Calculated properties

Task: estimate the r2SCAN meta-GGA result for Y4GeSi3 [Pmm2].
Answer: yttrium 4d occupation number per atom 2.2, barycentre of the filled part of the Y 4d band referenced to the Fermi energy -2.13 eV, germanium 4s occupation number per atom 1.3, barycentre of the filled part of the Ge 4s band referenced to the Fermi energy -9.02 eV, germanium 4p occupation number per atom 3.0 and barycentre of the filled part of the Ge 4p band referenced to the Fermi energy -3.01 eV

Task: estimate the r2SCAN meta-GGA result for SbB2O4F [P32].
Answer: largest squared electromechanical coupling factor for thickness-shear vibration 8.7 %, highest transverse thin-film piezoelectric coefficient e<sub>31</sub>,f 0.70 C/m2 and energy harvesting figure of merit in the optimum orientation 3.4 GPa

Q: What does MACE-MPA-0 (machine-learned potential) give for ordered CaZn<sub>2</sub>S<sub>2.5</sub>Se<sub>0.5</sub> [P3m1, no. 156]?
A: The V/N is 24.3 Å³/atom.

Q: What does r2SCAN meta-GGA give for calcium arsenate (Ca<sub>3</sub>(AsO<sub>4</sub>)<sub>2</sub>) [C2/m, no. 12]?
A: The convex hull distance ΔE<sub>hull</sub> is 54 meV/atom, the atomization energy per atom is 5.11 eV/atom and the theoretical density is 3.75 g cm⁻³.
Experiment gives Ca3(AsO4)2 (R3c) a density of 3.6 g/cm³ (298 K).

Q: What does r2SCAN shifted to the HSE06 gap + spin-orbit coupling give for AgGaSnTe<sub>4</sub> [I-4, no. 82]?
A: The static index of refraction (electronic only) is 3.21, the optical dielectric constant is 10.3, the optical constant n at 589 nm is 3.77, the long-wavelength Δn is 0.022, the 589 nm birefringence is 0.047 and the energy at which direct absorption first reaches 1 per micrometre is 1.32 eV.

Task: estimate the GAM result for Rb<sub>2</sub>NiH<sub>4</sub>(100) [I4/mmm, no. 139] (5.9 Å thick layer).
Answer: calculated band gap 1.50 eV

Task: estimate the r2SCAN shifted to the HSE06 gap result for KInP<sub>2</sub>S<sub>7</sub> [C2, no. 5].
Answer: refractive index along c* at a wavelength of 589 nm 2.23, refractive index n along [010] at λ = 589 nm 2.31 and refractive index at 589 nm for light polarized along a 2.34

Q: What does DFT-LDA give for rock-salt calcium sulfide [Fm-3m, no. 225] (remark: without LO-TO splitting)?
A: The highest-frequency Γ mode without LO–TO splitting is 242 cm^-1.
Experimentally, it has a highest zone-centre phonon of 229 cm⁻¹ (single crystal, infrared reflection).

Q: What does r2SCAN meta-GGA give for ScGe2TaO8 [I-4m2]?
A: The effective mass of electrons is 1.80 m0.

Task: estimate the HSE06 + spin-orbit coupling result for mobile electrons in SrAu<sub>2</sub>SnSe<sub>4</sub> [I222, no. 23].
Answer: thermopower at 300 K for a doping level of 1e+18 cm⁻³ -380 μV K⁻¹, thermopower at 300 K for a doping level of 1e+19 cm⁻³ -195 μV K⁻¹, thermopower at 300 K for a doping level of 1e+20 cm⁻³ -86 μV K⁻¹ and thermopower at 300 K for a doping level of 1e+21 cm⁻³ -60 μV K⁻¹

Q: What does MACE-MPA-0 (machine-learned potential) give for YPtAu<sub>2</sub> [I4/mmm, no. 139]?
A: The lowest Γ-point phonon frequency excluding acoustic modes (imaginary reported as negative) is 69.89 cm^-1.

Q: What does r2SCAN meta-GGA give for the 193Ir Mössbauer spectrum of YIrCuSi2 [I-4m2]?
A: The Ir IS vs. Ir metal is 0.35 mm/s.

Q: What does HSE06 hybrid DFT give for NH<sub>4</sub>In(HPO<sub>3</sub>)<sub>2</sub>(10-10) [P6<sub>3</sub>mc, no. 186] (terminated by a half layer of H<sub>2</sub>P<sub>2</sub> over O, from the bulk band edges)?
A: The surface electron affinity χ is 1.28 eV.

Q: What does r2SCAN meta-GGA give for ZrPd6Pt [P4/mmm]?
A: The bulk modulus B<sub>0</sub> is 193 GPa.

Task: estimate the r2SCAN+D3(BJ)-ATM result for CuAl<sub>3</sub>As<sub>2</sub>Te<sub>2</sub> [P-4m2, no. 115].
Answer: calculated lowest direct band-gap energy E<sub>dir</sub> 1.070 eV

Task: estimate the r2SCAN with HSE06 band edges result for a vacant oxygen site in Pb<sub>3</sub>GeO<sub>5</sub> [P2<sub>1</sub>, no. 4] (at (0.12, 0.69, 0.89), Wyckoff 2a).
Answer: (+1/+2) charge transition level above the VBM 1.66 eV, (+1/+2) charge transition level below the CBM 1.65 eV, (0/+1) charge transition level above the VBM 1.75 eV, (0/+1) charge transition level below the CBM 1.56 eV, (−1/0) charge transition level above the VBM 3.14 eV and (−1/0) charge transition level below the CBM 0.17 eV